First-principles data

monoclinic Tl2PuO2F4 in C2/m
functional: r²SCAN+U
magnetic moment: 0.22 μB/atom

Na3Y2PuTe6 in C2/m
functional: r²SCAN+rVV10
magnetic moment: 0.00 μB/atom

double perovskite LiLa2MoO6
functional: r²SCAN+U
magnetic moment: 0.10 μB/atom

monoclinic Rb2CdPd3F12 in C2/m
functional: r2SCAN
magnetic moment: 0.00 μB/atom

ZrTiCu4 in P4/mmm
functional: r2SCAN
magnetic moment: 0.05 μB/atom

tetragonal BeCdSn2As4 in I-42m
functional: r²SCAN+rVV10
magnetic moment: 0.00 μB/atom

TiV4Mn in C2/m
functional: r2SCAN
magnetic moment: 0.00 μB/atom

rhombohedral Ga2Al5IrO12 in R3
functional: HSE06
magnetic moment: 0.00 μB/atom

monoclinic TiSnO4 in P2/c
functional: r²SCAN+rVV10
magnetic moment: 0.00 μB/atom

orthorhombic TaW2N5 in Cmcm
functional: r2SCAN
magnetic moment: 0.00 μB/atom

CrPd4, (001) film, about 8 Å thick, with Ta for the outermost Cr
functional: TM
magnetic moment: 0.39 μB/atom

orthorhombic MnCr6Al6 in Immm
functional: WC
remark: doubtful
magnetic moment: 0.28 μB/atom

orthorhombic Ca2VO3 in Immm
functional: MS1
magnetic moment: 0.00 μB/atom

rhombohedral PtNi in R-3m
functional: optB86b-vdW
magnetic moment: 0.49 μB/atom
measured: Ni0.5Pt0.5 (alloy, Fm-3m): saturation moment per atom = 0.22 μB (average moment per atom)

m = 4 monophosphate tungsten bronze W2O4(PO4)
functional: r2SCAN
magnetic moment: 0.00 μB/atom

Rb6BaSi8O20 in P4/mbm
functional: r2SCAN
magnetic moment: 0.00 μB/atom

K2PdTe in Cmcm
functional: r²SCAN+rVV10
magnetic moment: 0.00 μB/atom

tetragonal Mn2In3 in P4/m, in the unit cell of Ti2In3
functional: PBEsol+SOC
magnetic moment: 1.39 μB/atom

Y16Mg3Pd4Al in R3m
functional: r2SCAN
magnetic moment: 0.00 μB/atom

tetragonal Sr4Cu2Mn3O8Se2 in I4/mmm
functional: r2SCAN
magnetic moment: 0.59 μB/atom

monoclinic TiMnTe4 in C2/m, under 8 GPa
functional: optB88-vdW
magnetic moment: 0.49 μB/atom

tetragonal FePd2Cu in P4/mmm, -0.75% [001] uniaxial strain
functional: optPBE-vdW
magnetic moment: 0.88 μB/atom

tetragonal Sb2RuFeO6 in P4/mmm
functional: MS2
remark: doubtful: the run may have ended in a false, metastable or unconverged electronic or spin state
magnetic moment: 0.22 μB/atom

tetragonal HoSb2O4Cl in P4/mmm
functional: WC
magnetic moment: 0.50 μB/atom